First-principles data

Within HSE, CaAg2HgCl6 [R3] is found to have a computed band gap of 2.89 eV. Ge4Si [C2/m] was studied in HISS, where its computed band gap equals 1.21 eV. Measurements on Ge0.8Si0.2 (diamond, random alloy, Fd-3m) find a band gap of 0.85 eV (300 K). Within r²SCAN, Ru2InGa4Al [Pnnm] is found to have a computed band gap of 0.17 eV. Ga2Al3P4As [Imm2] (-1.2% (010) biaxial strain) was studied in r²SCAN, where its computed band gap equals 1.69 eV. A (100)-oriented surface of ErIr2Si2 [I4/mmm] (4.0-Å-thick slab) was studied in HSE, where its computed band gap equals 0.00 eV. Within GGA-PBEsol, ZrTa3Al2 [Fmm2] is found to have a computed band gap of 0.00 eV. Within HSE, Sr2GaVO6 [Fm-3m] is found to have a computed band gap of 2.81 eV. Within HSE, C24H28F10N2O6 [P-1] is found to have a computed band gap of 4.48 eV. Within MS-PBEl, ZrZnAl2 [P4/mmm] is found to have a computed band gap of 0.00 eV. Zr3Ti3Ge2Si [P-62m] was studied in r²SCAN, where its computed band gap equals 0.00 eV. FePt3Cu2 [Cmmm] was studied in HSE, where its computed band gap equals 0.00 eV. Within r²SCAN, Zr2Ru5GeSi2 [P4/mbm] is found to have a computed band gap of 0.00 eV. FrCu(SO4)2 [P-1] was studied in HSE, where its computed band gap equals 2.21 eV. TaFeRu2 [Fm-3m] was studied in r²SCAN, where its computed band gap equals 0.00 eV. BaZn2F6 [P-31m] was studied in r²SCAN, where its computed band gap equals 5.37 eV. ZrVS2Se2 [P2/m] was studied in rev-vdW-DF2, where its computed band gap equals 0.00 eV. Within HSE, C12H9CdN3O4 [P-1] is found to have a computed band gap of 4.23 eV. Within r²SCAN+rVV10, LaAuS2 [C2/m] is found to have a computed band gap of 1.64 eV. Within r²SCAN, Nb14VW [P4/mmm] is found to have a computed band gap of 0.00 eV. Within HSE, YBi(BO3)2 [Pmn21] is found to have a computed band gap of 4.74 eV. Within HSE, Ba3Te2F2 [C2/m] is found to have a computed band gap of 2.61 eV. Within HSE, Hf2N2Se [P6_3/mmc] (+1.5% (0001) biaxial strain) is found to have a computed band gap of 1.48 eV. Tl3Nd2YTe6 [C2/m] was studied in HSE (remark: 4f levels left out), where its computed band gap equals 0.95 eV. Within CAM-B3LYP, claudetite I (arsenic trioxide) (at the r2SCAN+rVV10 geometry) is found to have a computed band gap of 8.10 eV. In experiments on As2O3 (P21/c), the band gap is 4.0 eV (monoclinic).